Formula & Symmetry & System & measured & Theory & Remark & Result \\
\hline
BiLuO3 & C2/c, #15 & Bi vacancy & - & hybrid DFT (HSE06) & - & donor level (0/+) below Ec 3.16 eV; acceptor level (-/0) above Ev 1.13 eV; acceptor level (-/0) below Ec 2.97 eV; transition level (3-/-) above Ev 1.38 eV; transition level (3-/-) below Ec 2.72 eV \\
amorphous SiCaOxNy (Si:Ca = 61:39, O:N = 91:9) & - & - & - & DFT (r2SCAN) & a learned potential made the glass & static relative permittivity 7.778 \\
NiCoLa2C & P4/mmm, #123 & - & - & r2SCAN + SOC & - & μ_orb of Co (spins ∥ c) 0.058 μ_B; orbital magnetic moment of cobalt with spins along the a axis 0.048 μ_B; orbital magnetic moment of nickel with spins along the a axis 0.019 μ_B \\
anhydrous magnesium sulfate (MgSO4) & Cmcm, #63 & O vacancy, 8g (0.23, 0.46, 0.25) & - & DD-RSH-CAM & further charges may be stable & double donor level (+/2+) above Ev 2.19 eV; double donor level (+/2+) below Ec 8.51 eV; donor level (0/+) above Ev 3.74 eV; donor level (0/+) below Ec 6.97 eV \\
RhCoMnTi & F-43m, #216 & - & - & DFT (r2SCAN) & - & formation enthalpy -0.54 eV per atom \\
antiperovskite BiSr3N & - & conduction electrons & - & HSE06 + SOC & - & maximum power factor divided by relaxation time at 900 K with a Seebeck coefficient magnitude of at least 100 μV/K 29 ×10¹⁰ W/(m K² s) \\
Ca12Zn6Sn & Im-3 & - & - & DFT (r2SCAN) & - & magnitude of e²qQ/h at the Zn site 11.5 MHz; maximum zinc nuclear quadrupole resonance (NQR) frequency 3.09 MHz; electric field gradient Vzz at Sn 0.00 ×10²¹ V/m² \\
PdZrHfMg & P4mm, #99 & - & - & DFT (r2SCAN) & metallic, and in good metals electrons carry most of the heat & Wiedemann–Franz estimate of κe at T = 300 K 40 W/m-K; ratio of bulk to shear moduli (K/G) 2.01; longitudinal acoustic velocity 4.32 km/s; sound velocity vT (shear mode) 2.36 km/s; average elastic wave velocity vm 2.63 km/s; Debye temperature 289 K; lower limit of lattice thermal conductivity 0.68 W/m-K \\
AlB2-type vanadium diboride & P6/mmm, #191 & constrained to the MnB2 lattice & unstrained VB2 (P6/mmm): band gap = 0 eV (a metal, no gap) & WC & - & calculated E_gap 0.00 eV \\
C16H13N3O6S & P-1 & - & - & r2SCAN+rVV10 & - & E_above_hull 308 meV per atom; cohesion energy 5.06 eV per atom; crystallographic density Dx 1.63 g/cc \\
Ga2Pd4MnCr & P4/mmm, #123 & - & - & DFT (r2SCAN) & - & plasma energy 4.23 eV; root-mean-square Fermi velocity 5.43 ×10⁵ m/s; electrical resistivity times electron MFP 16.7 ×10⁻¹⁶ Ω m²; minimum plasma frequency 4.06 eV; maximum Drude plasma frequency 4.55 eV; ρλ product along the best axis 16.3 ×10⁻¹⁶ Ω m² \\
silver hexacyanoferrate(III) (Ag3Fe(CN)6) & P-31m, #162 & - & - & DFT (r2SCAN) & - & maximum phonon frequency 2225 cm-1; ⟨ωph⟩ 513 cm-1; Debye temperature from the first moment of the phonon density of states 984 K; largest frequency gap in the phonon band structure 1598 cm-1; E_ZPE 95.4 meV per atom; heat capacity per unit mass at constant volume and 298 K 0.544 J/(g K) \\
Nb3WSe8 in bilayer form & - & - & - & r2SCAN+rVV10 & this method failed a lab check: work of separation & separation energy per unit area 0.374 J m-2 \\
Zn4Zr5Hf & P4/mmm, #123 & - & - & DFT (r2SCAN) & - & ρλ along the worst axis 88.4 ×10⁻¹⁶ Ω m² \\
Ba4Te3Se & Cmmm, #65 & conduction electrons & - & r2SCAN + SOC & - & thermopower at 600 K for a doping level of 1e+18 cm⁻³ -582 uV/K; thermopower at 600 K for a doping level of 1e+19 cm⁻³ -385 uV/K; thermopower at 600 K for a doping level of 1e+20 cm⁻³ -196 uV/K; thermopower at 600 K for a doping level of 1e+21 cm⁻³ -62 uV/K \\
carbon (C) & Fd-3m, #227 & N at an interstitial site & - & DD-RSH-CAM & - & donor level (0/+) above Ev 0.88 eV; donor level (0/+) below Ec 4.69 eV; acceptor level (-/0) above Ev 4.22 eV; acceptor level (-/0) below Ec 1.35 eV \\
Sc2TeS & R3m, #160 & - & - & DFT (r2SCAN) & - & shear modulus 55 GPa; modulus of elasticity 137 GPa \\
zinc gallium telluride (ZnGa2Te4) & P-42m, #111 & conduction electrons & - & r2SCAN + SOC & The undoped crystal's own electrons and holes change the coefficient by 10 μV/K or more up to 10¹⁸ per cm³ at 900 K, and the second set's often at heavier doping and lower temperature too. Those values hang on the gap, and on giving electrons and holes the same relaxation time. r2SCAN usually makes a gap too narrow. HSE06 gives these bands a gap of 1.08 eV & thermopower at 300 K for a doping level of 1e+18 cm⁻³ -390 uV/K; thermopower at 300 K for a doping level of 1e+19 cm⁻³ -210 uV/K; thermopower at 300 K for a doping level of 1e+20 cm⁻³ -84 uV/K \\
In7P2As5 & R3m, #160 & - & - & DFT (r2SCAN) & - & lowest optical phonon frequency at Γ (imaginary shown as negative) 26.45 cm-1; average κL at 300 K 24.13 W/m-K; κL (⊥ c, 300 K) 24.74 W/m-K; κL along the c axis at 300 K 22.90 W/m-K; average lattice thermal conductivity of the isotopically pure crystal at 300 K 24.18 W/m-K \\
cubic scandium sesquioxide & Ia-3, #206 & - & band gap = 6.0 eV (approximate) & BLYP & - & calculated E_gap 3.84 eV \\
Sc2O2Se & P63/mmc, #194 & 600 K & - & DFT (r2SCAN) & - & intragranular κ_lat along the a axis (grain size 100 nm) 5.2 W/m-K; intragranular κ_lat along the b axis (grain size 100 nm) 5.2 W/m-K; lattice thermal conductivity along the c axis within a single 100 nm grain 4.9 W/m-K \\
Co2CaSiSb & I4mm, #107 & biaxially strained by -2.4% in the (001) plane & - & hybrid DFT (HSE06) & - & lowest optical phonon frequency at Γ (imaginary shown as negative) 172.0 cm-1 \\
Al2InP2Sb & P3m1, #156 & - & - & DFT (r2SCAN) & - & a-axis lattice constant 4.098 Å; lattice parameter c 10.24 Å; crystallographic density Dx 3.929 g/cc; average nearest-neighbor distance 2.479 Å \\
Ga2Cu4Ti3 & C2/m, #12 & - & - & DFT (r2SCAN) & - & d(log moment)/d(log volume) 2.29; bulk modulus of elasticity 133 GPa \\
Cu1.75In0.25O & Pn-3m & random alloy & - & DFT (r2SCAN) & The cell didn't keep the structure that is given, since its atoms lie 0.33 Å (rms) from their sites and it was strained by 4%, so its values are those of a distorted form & heat of mixing -2.9 meV per atom; regular solution parameter Ω -0.040 eV per shared site; crystallographic density Dx 6.23 g/cc; relative excess volume V^E/V_Vegard 1.8 % \\
MoZrHf2 & P4/mmm, #123 & - & - & DFT (r2SCAN) & metallic, and in good metals electrons carry most of the heat & ratio of bulk to shear moduli (K/G) 3.40; longitudinal acoustic velocity 3.84 km/s; sound velocity vT (shear mode) 1.77 km/s; average elastic wave velocity vm 1.99 km/s; Debye temperature 216 K; lower limit of lattice thermal conductivity 0.55 W/m-K \\
Ni5Mg2GeB2 & P4/mbm, #127 & - & - & DFT (r2SCAN) & - & Ni 3d PDOS at EF (states/eV/Ni atom) 0.58; Ge 4s PDOS at EF (states/eV/Ge atom) 0.056; Ge 4p PDOS at EF (states/eV/Ge atom) 0.26; B 2p PDOS at EF (states/eV/B atom) 0.42 \\
Dy2(SO3)2(SO4)·2H2O & C2/c & - & - & DFT (r2SCAN) & - & hole effective mass at 9 degrees from the crystallographic a direction 4.4 m_0; mh at 9° to the (001) plane normal 4.9 m_0; hole effective mass along [010] 25 m_0 \\
Re(10-10) on CuNbO3(021) & - & - & - & r2SCAN+rVV10 & - & shortest nearest-neighbor distance across the interface 1.98 Å; interface dipole (ID) 0.0676 eV \\
Cu2AgSbTe4 & I-42m, #121 & - & - & HSEsol & - & calculated E_gap 0.21 eV \\
Al2Si5C5N2 & R3m & - & - & r2SCAN+rVV10 & - & shear modulus 175 GPa; modulus of elasticity 416 GPa \\
SnMoZrS6 & P3m1, #156 & - & - & rev-vdW-DF2 & - & formation enthalpy -0.92 eV per atom \\